Calculated properties

Calculations on LiCs2AsO4 (Cmc2_1) with hybrid DFT (HSE06) yield a theoretical least direct gap of 5.82 eV and a theoretical band gap with spin-orbit coupling of 5.82 eV.

With HSE06+D3, we obtain for an isolated sheet of ordered Sr0.5Ca0.5I2 (P2/m) (2-layer) a cleavage energy of 0.11 J/m².

Calculations on WN (0001) [P-6m2] on a B4C (010) [Cm] substrate with r2SCAN+rVV10 (remark: this method failed a lab check: work of separation) yield a work of separation of 5.99 J/m².

With r2SCAN+rVV10, we obtain for melt-quenched amorphous Al0.74Hf0.13Mg0.13O1.5 (remark: a learned potential made the glass) a density of 4.255 g/cm³, a Young's modulus of 162.895 GPa, a mean coordination of the cations of 4.897, a mean bond length of 1.891 Å and a formation energy of -3.278 eV/atom.

With r2SCAN+rVV10, we obtain for amorphous Ta87Ti13 oxide (remark: a learned potential made the glass; this method failed its lab check; its conductivities tend to be low) a Allen-Feldman thermal conductivity (600 K) of 0.847 W/(m K).

Calculations on Lu4Zr2MnCo9Si2 (P-3m1) with DFT (r2SCAN) yield a largest atomic moment of 2.66 μB, a magnetisation of 0.42 T, a size of the spin polarisation at Fermi level of 6 % and a lead of parallel spins over the best other order of 6 meV per magnetic atom.

Calculations on ordered Ba0.5Ca0.5Te (R-3m) with HSE06 + spin-orbit coupling yield a undoped Seebeck coefficient (a, 900 K) of -287 μV/K and a undoped Seebeck coefficient (c, 900 K) of -271 μV/K.

With DFT-PBEsol, we obtain for Rb2GeCl4 (C2/m) a volume of 28.5 Å³ per atom.

With r2SCAN + spin-orbit coupling, we obtain for free carriers (electrons) in Rb2Bi2Se3O9F2 (Cm) a Seebeck coefficient at 600 K (doping 1e+18 per cm³) of -629 μV/K, a Seebeck coefficient at 600 K (doping 1e+19 per cm³) of -432 μV/K, a Seebeck coefficient at 600 K (doping 1e+20 per cm³) of -246 μV/K and a Seebeck coefficient at 600 K (doping 1e+21 per cm³) of -100 μV/K.

With DFT (r2SCAN), we obtain for ScTiIn (Cmcm) an elastic constant (C44) of 35.0 GPa, an elastic constant (C55) of 75.7 GPa and an elastic constant (C66) of 34.3 GPa.

With DFT (r2SCAN), we obtain for InTi2C (R3m) a plasma frequency of 3.49 eV, a rms Fermi velocity of 4.96 ×10⁵ m/s, a resistivity times mean free path of 20.7 ×10⁻¹⁶ Ω m², a lowest plasma frequency of 1.45 eV, a highest plasma frequency of 4.15 eV and a resistivity times mean free path along best axis of 14.7 ×10⁻¹⁶ Ω m².

With hybrid DFT (HSE06), we obtain for U3ReO12 (Im-3m) (+0.75% biaxial strain in the (110) plane) (remark: doubtful) a theoretical band gap of 0.24 eV.

Calculations on O (P4_12_12) (at 4 gigapascals) with rVV10 (remark: doubtful) yield a lattice constant a of 3.561 Å, a lattice constant c of 8.242 Å, a mean distance to the nearest neighbour of 1.226 Å, a shortest distance from O to its first shell of neighbours of 1.226 Å, a longest distance from O to its first shell of neighbours of 1.226 Å and a change in volume of -25.91 %.

Calculations on Pd2NaGe2 (I4/mmm) with DFT (r2SCAN) yield an absorption of a small sphere in water (400 to 700 nm) of 27 μm²/μm³ and an absorption of a small sphere in water (700 to 1350 nm) of 6.6 μm²/μm³.

With r2SCAN+U, we obtain for Ni5ZrO10B2 (Pmc2_1) a volume of 9.9 Å³ per atom.

Calculations on InSb (P42/mnm) with MACE-MPA-0 (machine-learned potential) yield a volume of 38.4 Å³ per atom. When InSb (F-43m) is measured, the volume is 33.85 Å³/atom (diffraction).